Measured properties

- NaGaO2 (Pna21, by solid-state NMR, on a powder, for Ga): field gradient asymmetry (measured) 0.4